DFT results

Calculations on triclinic C18H14F4I2N2S2 in P-1 with r²SCAN+rVV10 shifted to the HSE06 gap yield a refractive index n (λ → ∞) of 1.84, a high-frequency dielectric constant of 3.37, a n(589 nm) of 1.90, a Δn (long-wavelength limit) of 0.425, an optical anisotropy Δn (589 nm) of 0.487 and a constringence of 19.
With r²SCAN+rVV10 shifted to the HSE06 gap, we obtain for monoclinic YUS4 in C2/m a refractive index n (λ → ∞) of 2.45, a high-frequency dielectric constant of 6.01, a n(589 nm) of 2.64, a Δn (long-wavelength limit) of 0.307, an optical anisotropy Δn (589 nm) of 0.379 and an absorption threshold for vertical transitions at α = 1 μm⁻¹ of 2.79 eV.
Calculations on triclinic OsBr5 in P-1 with r²SCAN+rVV10 shifted to the HSE06 gap yield a refractive index n (λ → ∞) of 2.92, a high-frequency dielectric constant of 8.52, a n(589 nm) of 2.88, a Δn (long-wavelength limit) of 0.321, an optical anisotropy Δn (589 nm) of 0.353 and an absorption threshold for vertical transitions at α = 1 μm⁻¹ of 1.40 eV.
With r²SCAN shifted to the HSE06 gap, we obtain for monoclinic CsK2AlO3 in C2/m a refractive index n (λ → ∞) of 1.67, a high-frequency dielectric constant of 2.80, a n(589 nm) of 1.70, a Δn (long-wavelength limit) of 0.006, an optical anisotropy Δn (589 nm) of 0.007 and a constringence of 41.
With r²SCAN+rVV10 shifted to the HSE06 gap, we obtain for Cs2EuMgSb2 in P-4m2 a refractive index n (λ → ∞) of 2.50, a high-frequency dielectric constant of 6.24, a n(589 nm) of 2.90, a Δn (long-wavelength limit) of 0.063, an optical anisotropy Δn (589 nm) of 0.190 and an absorption threshold for vertical transitions at α = 1 μm⁻¹ of 1.69 eV.
With r²SCAN+rVV10 shifted to the HSE06 gap, we obtain for monoclinic C3H10N9NaO5 in Pc a refractive index n (λ → ∞) of 1.69, a high-frequency dielectric constant of 2.85, a n(589 nm) of 1.73, a Δn (long-wavelength limit) of 0.293, an optical anisotropy Δn (589 nm) of 0.326 and a constringence of 24.
Calculations on rhombohedral TlSmS2 in R-3m with r²SCAN+rVV10 shifted to the HSE06 gap yield a refractive index n (λ → ∞) of 2.57, a high-frequency dielectric constant of 6.61, a n(589 nm) of 2.75, a Δn (long-wavelength limit) of 0.048, an optical anisotropy Δn (589 nm) of 0.060 and an absorption threshold for vertical transitions at α = 1 μm⁻¹ of 3.13 eV.
Calculations on rhombohedral Tl2ScInF6 in R-3 with r²SCAN shifted to the HSE06 gap yield a refractive index n (λ → ∞) of 1.89, a high-frequency dielectric constant of 3.56, a n(589 nm) of 1.96, a Δn (long-wavelength limit) of 0.128, an optical anisotropy Δn (589 nm) of 0.177 and a constringence of 16.
With r²SCAN shifted to the HSE06 gap, we obtain for trigonal Rb3AcSb2O6 in P-3m1 a refractive index n (λ → ∞) of 1.83, a high-frequency dielectric constant of 3.34, a n(589 nm) of 1.88, a Δn (long-wavelength limit) of 0.063, an optical anisotropy Δn (589 nm) of 0.080 and a constringence of 22.
Calculations on rhombohedral Na3Tl3CrO8 in R-3m with r²SCAN shifted to the HSE06 gap yield a refractive index n (λ → ∞) of 2.20, a high-frequency dielectric constant of 4.83, a n(589 nm) of 2.45, a Δn (long-wavelength limit) of 0.348, an optical anisotropy Δn (589 nm) of 0.656 and an absorption threshold for vertical transitions at α = 1 μm⁻¹ of 2.01 eV.
Calculations on Li2Ag2ZnF6 in C2/m with r²SCAN shifted to the HSE06 gap yield a refractive index n (λ → ∞) of 1.60, a high-frequency dielectric constant of 2.56, a n(589 nm) of 1.62, a Δn (long-wavelength limit) of 0.005, an optical anisotropy Δn (589 nm) of 0.005 and a constringence of 47.
With r²SCAN+rVV10 shifted to the HSE06 gap, we obtain for monoclinic ordered ScBr0.5Cl1.5 in C2/m a refractive index n (λ → ∞) of 2.79, a high-frequency dielectric constant of 7.80, a n(589 nm) of 1.46, a Δn (long-wavelength limit) of 1.438, an optical anisotropy Δn (589 nm) of 0.915 and an absorption threshold for vertical transitions at α = 1 μm⁻¹ of 0.89 eV.
Calculations on monoclinic GaI2 in C2/m with r²SCAN+rVV10 shifted to the HSE06 gap yield a refractive index n (λ → ∞) of 2.21, a high-frequency dielectric constant of 4.86, a n(589 nm) of 2.39, a Δn (long-wavelength limit) of 0.182, an optical anisotropy Δn (589 nm) of 0.218 and an absorption threshold for vertical transitions at α = 1 μm⁻¹ of 2.50 eV.
Calculations on tetragonal RbAuC2 in P4/mmm with r²SCAN shifted to the HSE06 gap yield a refractive index n (λ → ∞) of 1.96, a high-frequency dielectric constant of 3.86, a n(589 nm) of 2.09, a Δn (long-wavelength limit) of 0.688, an optical anisotropy Δn (589 nm) of 0.901 and an absorption threshold for vertical transitions at α = 1 μm⁻¹ of 3.09 eV.
With r²SCAN+rVV10 shifted to the HSE06 gap, we obtain for triclinic C11H16N2O5S in P-1 a refractive index n (λ → ∞) of 1.75, a high-frequency dielectric constant of 3.05, a n(589 nm) of 1.80, a Δn (long-wavelength limit) of 0.300, an optical anisotropy Δn (589 nm) of 0.357 and a constringence of 16.
Calculations on trigonal Cs2TeF6 in P-3m1 with r²SCAN shifted to the HSE06 gap yield a refractive index n (λ → ∞) of 1.63, a high-frequency dielectric constant of 2.67, a n(589 nm) of 1.66, a Δn (long-wavelength limit) of 0.015, an optical anisotropy Δn (589 nm) of 0.011 and a constringence of 33.
With r²SCAN shifted to the HSE06 gap, we obtain for rhombohedral CaC2O2N2 in R3c a refractive index n (λ → ∞) of 1.82, a high-frequency dielectric constant of 3.33, a n(589 nm) of 1.86, a Δn (long-wavelength limit) of 0.352, an optical anisotropy Δn (589 nm) of 0.380 and a constringence of 35.
With r²SCAN+U shifted to the HSE06 gap, we obtain for tetragonal LiTl2MnF6 in I4/mmm a refractive index n (λ → ∞) of 1.79, a high-frequency dielectric constant of 3.20, a n(589 nm) of 1.82, a Δn (long-wavelength limit) of 0.069, an optical anisotropy Δn (589 nm) of 0.077 and a constringence of 29.
With r²SCAN+rVV10 shifted to the HSE06 gap, we obtain for tetragonal Ba4PuCl10 in I4/m a refractive index n (λ → ∞) of 1.78, a high-frequency dielectric constant of 3.17, a n(589 nm) of 1.93, a Δn (long-wavelength limit) of 0.005, an optical anisotropy Δn (589 nm) of 0.013 and an absorption threshold for vertical transitions at α = 1 μm⁻¹ of 2.00 eV.
Calculations on orthorhombic TlAlCl4 in Pnma with r²SCAN+rVV10 shifted to the HSE06 gap yield a refractive index n (λ → ∞) of 1.78, a high-frequency dielectric constant of 3.15, a n(589 nm) of 1.81, a Δn (long-wavelength limit) of 0.035, an optical anisotropy Δn (589 nm) of 0.038 and a constringence of 36.
Calculations on LaAmZr2O7 in Imma with r²SCAN shifted to the HSE06 gap yield a refractive index n (λ → ∞) of 1.99, a high-frequency dielectric constant of 3.98, a n(589 nm) of 2.03, a Δn (long-wavelength limit) of 0.035, an optical anisotropy Δn (589 nm) of 0.048 and a constringence of 37.
With r²SCAN+rVV10 shifted to the HSE06 gap, we obtain for monoclinic C11H13BrO2Se in Cc a refractive index n (λ → ∞) of 1.80, a high-frequency dielectric constant of 3.23, a n(589 nm) of 1.84, a Δn (long-wavelength limit) of 0.295, an optical anisotropy Δn (589 nm) of 0.331 and a constringence of 22.
With r²SCAN shifted to the HSE06 gap, we obtain for Ba2Ga2O5 in Imma a refractive index n (λ → ∞) of 1.98, a high-frequency dielectric constant of 3.94, a n(589 nm) of 2.04, a Δn (long-wavelength limit) of 0.051, an optical anisotropy Δn (589 nm) of 0.053 and a constringence of 20.
Calculations on orthorhombic K3NaO(NO2)2 in Immm with r²SCAN shifted to the HSE06 gap yield a refractive index n (λ → ∞) of 1.55, a high-frequency dielectric constant of 2.40, a n(589 nm) of 1.57, a Δn (long-wavelength limit) of 0.252, an optical anisotropy Δn (589 nm) of 0.193 and an absorption threshold for vertical transitions at α = 1 μm⁻¹ of 1.99 eV.
With r²SCAN+rVV10 shifted to the HSE06 gap, we obtain for monoclinic KSbP2Se6 in P21 a refractive index n (λ → ∞) of 2.73, a high-frequency dielectric constant of 7.45, a n(589 nm) of 3.04, a Δn (long-wavelength limit) of 0.191, an optical anisotropy Δn (589 nm) of 0.224 and an absorption threshold for vertical transitions at α = 1 μm⁻¹ of 2.69 eV.
With r²SCAN+rVV10 shifted to the HSE06 gap, we obtain for monoclinic Na3Nd2TbSe6 in C2/m a refractive index n (λ → ∞) of 2.39, a high-frequency dielectric constant of 5.71, a n(589 nm) of 2.56, a Δn (long-wavelength limit) of 0.138, an optical anisotropy Δn (589 nm) of 0.187 and an absorption threshold for vertical transitions at α = 1 μm⁻¹ of 3.35 eV.
With r²SCAN shifted to the HSE06 gap, we obtain for monoclinic Na2Ag2NpSe4 in C2/m a refractive index n (λ → ∞) of 2.58, a high-frequency dielectric constant of 6.65, a n(589 nm) of 2.97, a Δn (long-wavelength limit) of 0.245, an optical anisotropy Δn (589 nm) of 0.471 and an absorption threshold for vertical transitions at α = 1 μm⁻¹ of 1.75 eV.
Calculations on PbFeF5 in C2/c with r²SCAN+U shifted to the HSE06 gap yield a refractive index n (λ → ∞) of 1.65, a high-frequency dielectric constant of 2.73, a n(589 nm) of 1.69, a Δn (long-wavelength limit) of 0.048, an optical anisotropy Δn (589 nm) of 0.055 and a constringence of 28.
Calculations on YAuO3 in P21/m with r²SCAN shifted to the HSE06 gap yield a refractive index n (λ → ∞) of 2.31, a high-frequency dielectric constant of 5.34, a n(589 nm) of 2.41, a Δn (long-wavelength limit) of 0.337, an optical anisotropy Δn (589 nm) of 0.380 and a constringence of 16.
Calculations on cubic spinel Ge3N4 with r²SCAN shifted to the HSE06 gap yield a refractive index n (λ → ∞) of 2.40, a high-frequency dielectric constant of 5.78, a n(589 nm) of 2.47, a constringence of 31, an absorption threshold for vertical transitions at α = 1 μm⁻¹ of 3.95 eV and a calculated absorption onset energy minus bandgap of 0.51 eV. Experimentally, it has a refractive index of 2.4 (Brillouin scattering combined with laser ultrasonics).
With r²SCAN shifted to the HSE06 gap, we obtain for LiPr(CO3)2 in C2/c a refractive index n (λ → ∞) of 1.71, a high-frequency dielectric constant of 2.93, a n(589 nm) of 1.73, a Δn (long-wavelength limit) of 0.154, an optical anisotropy Δn (589 nm) of 0.161 and a constringence of 58.
With r²SCAN+U shifted to the HSE06 gap, we obtain for triclinic Mn3OF6 in P1 a refractive index n (λ → ∞) of 1.96, a high-frequency dielectric constant of 3.84, a n(589 nm) of 2.14, a Δn (long-wavelength limit) of 0.186, an optical anisotropy Δn (589 nm) of 0.414 and an absorption threshold for vertical transitions at α = 1 μm⁻¹ of 1.52 eV.